Simulation summary

* NiCrV₄O₁₂ in P1: r2SCAN+U shifted to the HSE06 gap principal refractive index at 589 nm (36° from a) 2.21, refractive index at 589 nm for light polarized at 19° to b 2.33, principal refractive index at 589 nm (axis inclined 11° to c) 2.59
* Rh₂MnAl in P4/mmm: r2SCAN with spin–orbit coupling μ_orb of Rh (spins ∥ [1 1̄ 0]) -0.003 Bohr magnetons, orbital moment μL of Rh for spins parallel to the c axis 0.001 Bohr magnetons
* magnesium chromate (MgCrO₄) in P1̄: r²SCAN mean atomic volume 12.0 Å^3/atom [lab value: MgCrO4 (Cmcm): volume 11.78 Å³/atom (diffraction)]
* germanium monoxide (GeO) in Pca2₁, Mg_Ge defect: r2SCAN+rVV10 with HSE06 band edges (0/−) acceptor level above the valence band 1.87 eV, (0/−) acceptor level below the conduction band 0.84 eV, (−/2−) double acceptor level above the valence band 1.91 eV, (−/2−) double acceptor level below the conduction band 0.80 eV
* MoS₂/BiTeBr heterobilayer: r2SCAN+rVV10 interlayer binding energy per unit area 12.8 meV Å⁻², d_int 3.37 Å, interface dipole energy 0.0171 eV
* Fr₂CrVS₄ in Fddd: r2SCAN+rVV10 Fr-site Vzz 11.2 ×10²¹ V/m², Fr-site field-gradient asymmetry parameter 0.74, Cr-site Vzz 3.54 ×10²¹ V/m², Cr-site field-gradient asymmetry parameter 0.40, magnitude of the Cr quadrupole coupling constant 12.8 MHz, highest zero-field quadrupole resonance frequency of the Cr nuclei 6.59 MHz
* Sr₂SnS₄ in Ama2, S_Sn defect: r2SCAN+rVV10 with HSE06 band edges (remark: further charges may be stable) zero-phonon line energy E_ZPL for capture of a hole by the defect with charge -2 2.11 eV, reorganization energy for hole capture by the q = -2 defect 0.72 eV, ⟨ħω⟩ (h⁺ capture, initial q = -2) 21 meV, lower bound on the Huang–Rhys factor S for hole capture in charge state -2 34.6, classical nonradiative hole-trapping barrier (defect charge -2 before capture) 0.67 eV, emission peak energy for radiative hole capture in charge state -2 1.39 eV
* SrSbAs in Pm: r2SCAN+rVV10 volume-normalised absorption cross-section of a small spherical particle in water over 400–700 nm 9.9 μm²/μm³, volume-normalised absorption cross-section of a small spherical particle in water over 700–1350 nm 2.8 μm²/μm³
* Cd₃Zn₄Al₄Se₁₂ in P1: r²SCAN ρ 4.71 g/cm³, energy relative to the most stable decomposition products 40 meV atom⁻¹, cohesive energy of the solid 3.19 eV/atom
* La2ZnTi2O8 in P-4m2: r²SCAN εs 24.0
* VNi₃Al₂ in P4/mmm: r²SCAN magnetic ordering temperature in the mean-field approximation 262 K, θCW 262 K, bandwidth of the spin-wave dispersion 131 meV
* Sc6CoRu in I4/mmm: r²SCAN orbital-resolved DOS at EF for Sc 3d (eV⁻¹ per Sc atom) 0.59, orbital-resolved DOS at EF for Co 3d (eV⁻¹ per Co atom) 0.15, orbital-resolved DOS at EF for Ru 4d (eV⁻¹ per Ru atom) 0.17
* SiO₂ (001) (I4̄2d)/PbS (100) heterostructure: r2SCAN+rVV10 with HSE06 band edges VBO (SiO₂ − PbS) -4.30 eV
* Hf₄PtS₁₀ in C2/m, 2D sheet, 2L: r2SCAN+D3(BJ) surface ionisation energy 6.55 eV
* YScIr4 in F-43m: r²SCAN average net Bader charge per Y atom 1.74 e, average net Bader charge per Sc atom 1.66 e, average net Bader charge per Ir atom -0.85 e
* Ba2ZnBiSb in Cmc21: r2SCAN+rVV10 shear modulus μ 17.1 GPa, Young's modulus E 43.6 GPa, Poisson's ratio ν 0.28, ρ 6.06 g/cm³, incompressibility K 31.6 GPa, Ranganathan–Ostoja-Starzewski anisotropy index 1.1
* SrSiN₂ in P2₁/c: r²SCAN K0 110 GPa
* La₂MgCoZn in P4/mmm: r²SCAN magnetic moment 0.00 Bohr magnetons per atom
* U₄Tc₇Ge₆ in Im3̄m: r²SCAN number of 4s electrons per germanium atom in filled states 1.2, EF-referenced center of mass of the occupied Ge 4s partial DOS -9.03 eV, number of 4p electrons per germanium atom in filled states 2.6, EF-referenced center of mass of the occupied Ge 4p partial DOS -3.19 eV
* In₄Sn₃O₁₂ in P1̄, Mg_In defect: the study of a defect (r2SCAN, against HSE06's band edges) defect formation energy at mid-gap under the most favorable growth conditions 1.42 eV
* CrTa2O5N in Pmn21: r2SCAN+U number of 2p electrons per nitrogen atom in filled states 4.1, VBM-referenced center of mass of the occupied N 2p partial DOS -2.27 eV
* LiAgO₂ in C2/c: PBEsol me* 1.06 mₑ
* Sr₂NbMoO₆ in P2₁/c: r²SCAN θCW -606 K
* PbIr4S8 in C2: r2SCAN with spin–orbit coupling electronic band gap at the r2SCAN+SOC level 0.00 eV
* LaZnGa₃ in I4mm: r²SCAN imaginary part of the interband dielectric function at 0.5 eV 78, imaginary part of the interband dielectric function at 0.75 eV 53, imaginary part of the interband dielectric function at 1 eV 42, imaginary part of the interband dielectric function at 1.25 eV 35, imaginary part of the interband dielectric function at 1.5 eV 31, imaginary part of the interband dielectric function at 2 eV 30
* Ca₃Pt₃Al₈ in C2/m: r²SCAN ρλ along the worst axis 54.2 ×10⁻¹⁶ Ω m²
* Ag₂HgSiS₄ in I4̄2m, Li_Hg defect, at the allowed chemical potentials that minimize its formation energy: r2SCAN with HSE06 band edges formation energy at the VBM for charge state +1 1.15 eV, formation energy at the VBM for charge state 0 0.81 eV, formation energy at the VBM for charge state -1 0.90 eV
* La₂Mg₂Te₅ in Pmc2₁: r2SCAN+rVV10 ρ 5.26 g/cm³, energy relative to the most stable decomposition products 31 meV atom⁻¹, cohesive energy of the solid 4.21 eV/atom
* Na₂PbZnF₈ in Cmmm: HSE06 calculated band gap 4.21 eV
* C₁₀H₁₀N₄O in Cc: r2SCAN+rVV10 mean atomic volume 9.3 Å^3/atom
* periclase (magnesium oxide): SCAN magnetic moment 0.00 Bohr magnetons per atom
* calcium titanium sulfide (CaTiS₃) in Pnma: r²SCAN calculated min. direct gap 0.54 eV